Calculated properties

Crystal, Symmetry, System, Theory, Remark, Energy of formation [eV/atom], measured
Ag2Au8In3, C2/m, -, r2SCAN, -, -0.1, -
KAl(BH4)4, "Fddd, #70", -, r2SCAN, -, -0.2, -
ZrSi0.35Ge0.65O4, "I41/a, #88", substitutionally disordered alloy, r2SCAN, -, -3.0, -
RbIF8, P4/nmm, -, r2SCAN, -, -1.8, -
Sr2CuReO6, "C2/m, #12", -, r2SCAN, -, -2.2, -
rocksalt HfN, "Fm-3m, #225", -, r2SCAN, -, -1.9, "formation enthalpy = -374 kJ/mol, or -1.938 eV/atom (298 K)"
Sr2CdAl7, "P-4m2, #115", -, r2SCAN, -, -0.3, -
Li11Mg2Ga5Al6O24, "C2/m, #12", -, r2SCAN, -, -2.6, -
4H hexagonal Ag, -, -, r2SCAN, -, 0.0, -
Ca2MgPd2Ga5, "P4/mbm, #127", -, r2SCAN, -, -0.5, -
As2SO2, "P1, #1", ordered P1 structure with 44% unlike-atom pairs, SCAN, doubtful: it includes the strain energy of another functional's geometry, -0.9, -
InRhO3, "R-3c, #167", substitutionally disordered alloy, r2SCAN, -, -1.3, -
Er9Fe10Ge10, "Immm, #71", -, r2SCAN, -, -0.6, -
La2MgNiO6, R-3, -, r2SCAN, -, -2.8, -
Gd2GaHf3N3, "C2/m, #12", -, r2SCAN, -, -1.4, -
Ba3Mg4In2, C2/m, -, r2SCAN, -, -0.2, -